Computed values

MoSiC₂ (#160), neutral oxygen interstitial, vs. pure elements, 28 atoms/cell by DFT (PBE) → ΔEf -0.2 eV
CuInW₂O₈ (#15) by DFT (PBE) → calculated energy band gap 0.7 eV
YCo₃B₂ (#191), spin-restricted by r2SCAN meta-GGA → bulk modulus 221 GPa
V2SSe3 (P3m1), +1% biaxial strain in the (0001) plane by DFT-LDA → atomic volume 18 Å3/atom
sodium hexafluoroantimonate(V) (#225) by TPSS → calculated energy band gap 5.3 eV
α-elemental tin, +1.2% equibiaxial strain in (111) by DFT (PBEsol) → lattice parameter a 6.574 Å, crystallographic density Dx 5.552 g cm⁻³, average nearest-neighbor distance 2.838 Å, minimum first-shell coordination distance d_min of Sn 2.838 Å, longest Sn bond length in the first coordination shell 2.850 Å, out-of-plane strain normal to (111) -0.878 % [observed: unstrained Sn (gray tin, Fd-3m): density = 5.75 g/cm³; unstrained Sn (gray, Fd-3m): a = 6.489 Å (298 K)]
CaW₂B₆ (#71) by r2SCAN meta-GGA → α_sol (flat surface) 47 %, plasmonic figure of merit −ε′/ε″ at 800 nm 0.03, reflectivity at 800 nm 52 %, visible light transmittance of a film 10 nm thick 33 %, absolute reflectance anisotropy between polarizations at 800 nm 14 points
Tl₂Mn₃F₁₂ (#166) by r2SCAN+U → crystallographic density Dx 5.19 g cm⁻³, E_hull (compound itself excluded from the hull) 32 meV/atom
Nb₃MoN₄ (#187) by SevenNet-0 (machine-learned potential) → atomic volume 11 Å3/atom
WMoS₂Se₂ (#6), two-dimensional (2D) nanosheet, layer count 2 by PBE+D3(BJ) (remark: doubtful) → surface electron affinity 3.5 eV
PtS (P42/mmc), -3% biaxial strain in the (001) plane by GW (G₀W₀@PBE) → calculated energy band gap 0.9 eV [observed: unstrained PtS (P42/mmc): band gap = 1.4 eV (powder, diffuse reflectance)]
PbSi₃O₈ (#71) by PET-OMAD-S (machine-learned potential) (remark: doubtful: the cell and its end members may not have kept one structure) → formation energy referenced to the P42/mnm phases of PbO₂ and SiO₂ 199.6 meV/atom